| compound | space group | case | functional | result | experiment |
|---|---|---|---|---|---|
| monoclinic BiCuO3 | P21/c, No. 14 | at 300 K | r2SCAN meta-GGA | a-axis lattice thermal conductivity 3.3 W m⁻¹ K⁻¹; κ_L,b 4.4 W m⁻¹ K⁻¹; lattice thermal conductivity along [001] 1.9 W m⁻¹ K⁻¹ | - |
| cubic MgTiIrGa | F-43m, No. 216 | at 300 K | r2SCAN meta-GGA | phonon thermal conductivity (κ_ph) 3.5 W m⁻¹ K⁻¹; lattice thermal conductivity without isotope scattering 3.5 W m⁻¹ K⁻¹; lattice thermal conductivity including grain-boundary scattering (100 nm grains) 2.9 W m⁻¹ K⁻¹; phonon thermal diffusivity 1.4 mm²/s; heat capacity at constant volume (C_v) 2.49 MJ/(m³ K); heat-capacity-weighted relative anharmonic linewidth (% of phonon frequency) 2.6 | - |
| monoclinic LiInW2O8 (lithium indium tungstate) | C2/c, No. 15 | at 300 K | r2SCAN meta-GGA | a-axis lattice thermal conductivity 3.3 W m⁻¹ K⁻¹; κ_L,b 2.6 W m⁻¹ K⁻¹; lattice thermal conductivity along [001] 5.4 W m⁻¹ K⁻¹ | - |
| orthorhombic MnSO4 (manganese sulphate) | Pmn21, No. 31 | at 600 K | r2SCAN+U | phonon thermal conductivity (κ_ph) 1.6 W m⁻¹ K⁻¹; lattice thermal conductivity without isotope scattering 1.6 W m⁻¹ K⁻¹; lattice thermal conductivity including grain-boundary scattering (100 nm grains) 1.5 W m⁻¹ K⁻¹; phonon thermal diffusivity 0.53 mm²/s; heat capacity at constant volume (C_v) 3.08 MJ/(m³ K); heat-capacity-weighted relative anharmonic linewidth (% of phonon frequency) 6.4 | - |
| rhombohedral LaGa3(BO3)4 | R32, No. 155 | at 600 K | r2SCAN meta-GGA | a-axis lattice thermal conductivity 2.8 W m⁻¹ K⁻¹; κ_L,b 2.8 W m⁻¹ K⁻¹; lattice thermal conductivity along [001] 2.6 W m⁻¹ K⁻¹ | - |
| MgIn2VO6 | P1 | at 300 K | r2SCAN+U | a-axis lattice thermal conductivity 8.1 W m⁻¹ K⁻¹; κ_L,b 7.9 W m⁻¹ K⁻¹; lattice thermal conductivity along [001] 7.6 W m⁻¹ K⁻¹ | - |
| HoVO3 | Pnma | at 600 K | r2SCAN+U | phonon thermal conductivity (κ_ph) 3.3 W m⁻¹ K⁻¹; lattice thermal conductivity without isotope scattering 3.4 W m⁻¹ K⁻¹; lattice thermal conductivity including grain-boundary scattering (100 nm grains) 2.7 W m⁻¹ K⁻¹; phonon thermal diffusivity 0.96 mm²/s; heat capacity at constant volume (C_v) 3.49 MJ/(m³ K); heat-capacity-weighted relative anharmonic linewidth (% of phonon frequency) 4.1 | - |
| orthorhombic Li2PdO2 | Immm, No. 71 | at 300 K | r2SCAN meta-GGA | phonon thermal conductivity (κ_ph) 23 W m⁻¹ K⁻¹; lattice thermal conductivity without isotope scattering 23 W m⁻¹ K⁻¹; lattice thermal conductivity including grain-boundary scattering (100 nm grains) 13 W m⁻¹ K⁻¹; phonon thermal diffusivity 7.4 mm²/s; heat capacity at constant volume (C_v) 3.03 MJ/(m³ K); heat-capacity-weighted relative anharmonic linewidth (% of phonon frequency) 1.8 | - |
| rhombohedral Ca2TaWO6 | R3, No. 146 | at 300 K | r2SCAN+U | phonon thermal conductivity (κ_ph) 3.3 W m⁻¹ K⁻¹; lattice thermal conductivity without isotope scattering 3.3 W m⁻¹ K⁻¹; lattice thermal conductivity including grain-boundary scattering (100 nm grains) 2.6 W m⁻¹ K⁻¹; phonon thermal diffusivity 1.2 mm²/s; heat capacity at constant volume (C_v) 2.64 MJ/(m³ K); heat-capacity-weighted relative anharmonic linewidth (% of phonon frequency) 4.2 | - |
| TeSe2 | C2 | at 300 K | r2SCAN+rVV10 | a-axis lattice thermal conductivity 1.1 W m⁻¹ K⁻¹; κ_L,b 1.5 W m⁻¹ K⁻¹; lattice thermal conductivity along [001] 3.7 W m⁻¹ K⁻¹ | - |
| rhombohedral ScIn2VO6 | R3, No. 146 | at 600 K | r2SCAN+U | a-axis lattice thermal conductivity 3.3 W m⁻¹ K⁻¹; κ_L,b 3.3 W m⁻¹ K⁻¹; lattice thermal conductivity along [001] 3.3 W m⁻¹ K⁻¹ | - |
| orthorhombic Nd3RuO7 | Amm2, No. 38 | at 300 K | r2SCAN meta-GGA | phonon thermal conductivity (κ_ph) 1.8 W m⁻¹ K⁻¹; lattice thermal conductivity without isotope scattering 1.9 W m⁻¹ K⁻¹; lattice thermal conductivity including grain-boundary scattering (100 nm grains) 1.5 W m⁻¹ K⁻¹; phonon thermal diffusivity 0.77 mm²/s; heat capacity at constant volume (C_v) 2.38 MJ/(m³ K); heat-capacity-weighted relative anharmonic linewidth (% of phonon frequency) 6.0 | - |
| diindium pentatelluride(I) | - | at 300 K | r2SCAN+rVV10 | a-axis lattice thermal conductivity 2.9 W m⁻¹ K⁻¹; κ_L,b 0.79 W m⁻¹ K⁻¹; lattice thermal conductivity along [001] 0.49 W m⁻¹ K⁻¹ | In2Te5 (C2/c): thermal conductivity = 0.916 W/(m K) (in the basal plane, 300 K, less the electrons' part, PPMS two-probe thermal transport), thermal conductivity = 0.411 W/(m K) (along c, 300 K, less the electrons' part, PPMS two-probe thermal transport) |
| MgZn2P2 | P-3m1 | at 300 K | r2SCAN meta-GGA | phonon thermal conductivity (κ_ph) 3.4 W m⁻¹ K⁻¹; lattice thermal conductivity without isotope scattering 3.5 W m⁻¹ K⁻¹; lattice thermal conductivity including grain-boundary scattering (100 nm grains) 2.5 W m⁻¹ K⁻¹; phonon thermal diffusivity 1.5 mm²/s; heat capacity at constant volume (C_v) 2.21 MJ/(m³ K); heat-capacity-weighted relative anharmonic linewidth (% of phonon frequency) 4.6 | - |
| orthorhombic SrTiSi2O7 | Cmcm, No. 63 | at 600 K | r2SCAN meta-GGA | a-axis lattice thermal conductivity 3.0 W m⁻¹ K⁻¹; κ_L,b 1.4 W m⁻¹ K⁻¹; lattice thermal conductivity along [001] 3.2 W m⁻¹ K⁻¹ | - |
| monoclinic Mg5NiO6 | C2/m, No. 12 | at 600 K | r2SCAN+U | a-axis lattice thermal conductivity 13 W m⁻¹ K⁻¹; κ_L,b 12 W m⁻¹ K⁻¹; lattice thermal conductivity along [001] 13 W m⁻¹ K⁻¹ | - |